| crystal | symmetry | system | theory | atomic volume [Å³/atom] | experiment |
|---|---|---|---|---|---|
| rhombohedral Sr₃MnAsF₅ | #160 | - | r2SCAN+U | 18.4 | - |
| orthorhombic SrAlO(BO₃) | #56 | - | r2SCAN | 13.1 | - |
| B19 TiPt | Pmma | - | PBE | 15.7 | TiPt (Pm-3m): volume 16.26 Å³/atom (diffraction) |
| aluminum nitride | - | -0.75% biaxial strain in the (0001) plane | PBEsol | 10.3 | unstrained AlN (P63mc): volume 10.43 Å³/atom (diffraction) |
| monoclinic NaLu₅C₂O₄ | #12 | - | r2SCAN | 13.6 | - |
| cubic titanium difluoride | #225 | - | PBE | 11.7 | volume 11.42 Å³/atom (diffraction) |
| hexagonal indium monotelluride | #194 | - | HSE06 | 38.6 | InTe (Fm-3m): volume 29.22 Å³/atom (diffraction) |
| AlN2Cl3 | P63mc | - | r2SCAN+D4 | 25.3 | - |